Computed values

crystal  space group  system  method  remark  result  measured
Cu₄InP₁₀  R3m, no. 160  -  r2SCAN  -  imaginary part of the interband dielectric function at 0.5 eV 13; imaginary part of the interband dielectric function at 0.75 eV 5.1; imaginary part of the interband dielectric function at 1 eV 2.5; imaginary part of the interband dielectric function at 1.25 eV 1.9; imaginary part of the interband dielectric function at 1.5 eV 2.6; imaginary part of the interband dielectric function at 2 eV 5.3  -
Ta2PtS6  C2/m  -  r2SCAN+rVV10  -  E_exfol 22.7 meV/Å²; exfoliation energy 75 meV per atom; single-layer electronic density of states at the Fermi energy 0.12 per eV per atom; VB–CB overlap (monolayer) 0.32 eV; single-layer work function Φ 5.68 eV  -
Ag2ZnSiSe2Te2  C2  -2% uniaxial strain along [100]  r2SCAN  -  a-axis lattice constant 13.65 angstrom; lattice constant b 5.886 angstrom; lattice parameter c 5.808 angstrom; ρ 5.607 g/cm^3; average nearest-neighbor distance 2.471 angstrom; minimum first-shell distance around Ag 2.632 angstrom  -
β-Ga2O3  C2/m  Ca on Ga's site next to a vacancy of Ga  r2SCAN  Ca_Ga–v_Ga(0) can rearrange into a lower defect; Ca_Ga–v_Ga can rearrange into a lower defect  metastable (0/+1) charge transition level above the VBM -0.88 eV  -
cubic In₂O₃  -  V_O-Hf_In complex  r2SCAN  -  lowest energy found at a separation of 3.83 Å relative to the nearest-neighbor pair (charge state +3) -0.30 eV; lowest energy found at a separation of 4.03 Å relative to the nearest-neighbor pair (charge state +3) -0.43 eV; lowest energy found at a separation of 4.28 Å relative to the nearest-neighbor pair (charge state +3) -0.48 eV; lowest energy found at a separation of 4.3 Å relative to the nearest-neighbor pair (charge state +3) -0.49 eV; lowest energy found at a separation of 4.31 Å relative to the nearest-neighbor pair (charge state +3) -0.36 eV; lowest energy found at a separation of 4.34 Å relative to the nearest-neighbor pair (charge state +3) -0.35 eV  -
fcc W  -  -  r2SCAN  doubtful: the cell is unstable against strain in DFT  second-order elastic constant C11 4.75 GPa; second-order elastic constant C12 450.5 GPa; second-order elastic constant C44 -222.6 GPa  -
spinel CdAl₂S₄  -  negative charge carriers (e⁻)  r2SCAN+SOC  -  maximum PF/τ at room temperature 8.8 ×10¹⁰ W/(m K² s); maximum PF/τ at 600 K 29 ×10¹⁰ W/(m K² s); maximum PF/τ at 900 K 55 ×10¹⁰ W/(m K² s)  -
Ca₃Al₂O₆  I4/mmm, no. 139  point defect Caᵢ  r2SCAN with HSE06 band edges  further charges may be stable  PL FWHM (300 K, hole capture, initial charge +1) 0.78 eV  -
tetragonal ZrAl₃  -  -  r2SCAN+D4  -  formation energy per atom -0.52 eV per atom  formation enthalpy -206.4 kJ/mol (D023 tetragonal (tI16), 298 K, solution calorimetry in liquid Al)
CaMg₂Al₂  I4/mmm, no. 139  -  r2SCAN  -  intensity reflection coefficient at 450 nm 57 %; intensity reflection coefficient at 550 nm 55 %; intensity reflection coefficient at 633 nm 66 %; intensity reflection coefficient at 650 nm 68 %  -
Rh₂PdAuNi₄Ge₄  I4mm, no. 107  biaxial ε_∥ = +1.6%, (001) plane  PBEsol  without LO-TO splitting  maximum zone-center phonon frequency (no LO-TO splitting) 307 1/cm  -
Sc₅Ni₂As  I4/mcm, no. 140  -  r2SCAN  -  λ_dip (reflectance) 490 nm; R_min at the reflectivity dip 40 %  -
ScZrP₂  R3̄m, no. 166  -  PBEsol  -  lowest q = 0 optical phonon frequency ν_opt (minus sign if imaginary) 180.9 1/cm  -
BaSr₂O₃  P3̄m1, no. 164  hole transport  r2SCAN+SOC  -  Seebeck coefficient S at room temperature and doping concentration 1e+18 cm⁻³ 743 μV K⁻¹; Seebeck coefficient S at room temperature and doping concentration 1e+19 cm⁻³ 545 μV K⁻¹; Seebeck coefficient S at room temperature and doping concentration 1e+20 cm⁻³ 352 μV K⁻¹; Seebeck coefficient S at room temperature and doping concentration 1e+21 cm⁻³ 189 μV K⁻¹  -
Ca₂PdAuP₂  P6̄m2, no. 187  -  r2SCAN  -  zz component of the Ca electric-field-gradient tensor in its principal axis system -0.33 ×10²¹ V/m²; EFG asymmetry parameter η at the Ca site 0.00; magnitude of the Ca quadrupole coupling constant 0.330 MHz; highest pure quadrupole resonance frequency of calcium 0.071 MHz  -
CaMgTe2  R-3m  -  LDA  -  second-order elastic constant C13 31.89 GPa; second-order elastic constant C33 81.70 GPa; second-order elastic constant C44 33.87 GPa; Poisson's ratio (Voigt–Reuss–Hill average) 0.247; longitudinal acoustic velocity (polycrystalline average) 4.297 km/s; S-wave velocity of the polycrystalline material 2.489 km/s  -